{"compound": "MoP", "space_group": "P-6m2", "method": "DFT (r2SCAN)", "dν/dP of the highest-wavenumber mode [cm-1/GPa]": 2.5, "−d ln ω_max/d ln V": 1.36, "minimum mode Grüneisen parameter γ_min (ω ≥ 50 cm-1)": 1.36, "modulus of volume elasticity [GPa]": 226, "measured": "bulk modulus = 213 GPa (WC-type hexagonal, powder, 300 K, high-pressure synchrotron XRD)"}
{"compound": "HgPtAsO6", "space_group": "P-31c, #163", "method": "hybrid DFT (HSE06)", "calculated E_gap [eV]": 0.00}
{"compound": "Sr2Pd3Al4Ge", "space_group": "P-4m2, #115", "method": "DFT (r2SCAN)", "average QTAIM charge of Sr [e]": 1.37, "average QTAIM charge of Pd [e]": -2.22, "average QTAIM charge of Al [e]": 1.36, "average QTAIM charge of Ge [e]": -1.51}
{"compound": "ZnTe", "space_group": "Cmcm", "method": "r2SCAN+rVV10", "reflectance (λ = 450 nm) [%]": 41, "reflectance (λ = 550 nm) [%]": 37, "reflectance (λ = 633 nm) [%]": 34, "reflectance (λ = 650 nm) [%]": 33}